Simulation summary

Fe3Pt7 in C2/m
functional: r²SCAN
Fe-projected spin moment magnitude from a calculation with spin-orbit coupling: 3.40 μB
net spin moment with SOC: 11.99 μB per formula unit

double perovskite Sr2CoTeO6
functional: HSE
maximum absolute local magnetic moment on Co (atomic-sphere integration): 2.63 μB
experiment: ordered moment 2.25 μB (for Co, 4 K, neutron powder diffraction)

C22H40N14S4 in P-1
functional: r2SCAN+rVV10
ΔHf: -0.14 eV atom⁻¹

Nb3Mo3AlSn(0001) surface in R3
functional: r²SCAN
surface energy per unit area: 2.51 J/m²

Y3Ga4Al2 in C2/m
functional: r²SCAN
per-atom electron population of the occupied Y(4d) states: 2.0
band center ε_4d − EF of occupied Y states: -1.91 eV
per-atom electron population of the occupied Ga(4s) states: 1.0
band center ε_4s − EF of occupied Ga states: -7.19 eV
per-atom electron population of the occupied Ga(4p) states: 2.4
band center ε_4p − EF of occupied Ga states: -2.67 eV

Ca2Au4Zn3Ga in P-4m2
functional: GGA-PBEsol
remark: doubtful
near-Fermi-level density of states (DOS, window half-width ≈ 0.2 eV): 0.416 states/eV per atom

CaRh3SnGe in P-6m2
functional: r²SCAN
ħω_p: 4.88 eV
rms electron group velocity at EF: 6.37 ×10⁵ m/s
figure of merit ρ0λ: 14.4 ×10⁻¹⁶ Ω m²
minimum unscreened plasma frequency: 2.82 eV
Drude plasma energy (maximum over directions): 7.46 eV
product of resistivity and electron mean free path along the most favourable axis: 6.78 ×10⁻¹⁶ Ω m²

Ba7CuAu4 in Cm
functional: r²SCAN
principal EFG component Vzz at the Cu site: -1.78 ×10²¹ V/m²
asymmetry parameter of the electric field gradient at Cu: 0.15
Cu quadrupolar coupling constant CQ (absolute value): 9.49 MHz
position of the highest-frequency peak in the copper NQR spectrum: 4.76 MHz

Ba8PtAu2(110) surface in C2/m, top layer Ba, then Ba and Au
functional: r²SCAN
workfunction: 2.25 eV

La2NI in P63/mmc
functional: Meep, on r2SCAN
wire-grid polarization extinction ratio (PER) at 365 nm: 8.6 dB
transmittance of the wire-grid polarizer at 365 nm: 79 %

V2RhPt9 in P4/mmm
functional: r2SCAN+SOC
magnetocrystalline anisotropy energy per unit volume: -0.85 MJ/m³
MCA energy: -0.47 meV per magnetic atom
spin magnetization: 0.11 T

Fd-3m HfW2(100) on I-4 ZnAl2Te4(100)
functional: r2SCAN+rVV10
remark: this method failed a lab check: work of separation
work per unit area to separate the interface into two free surfaces: 2.41 J/m²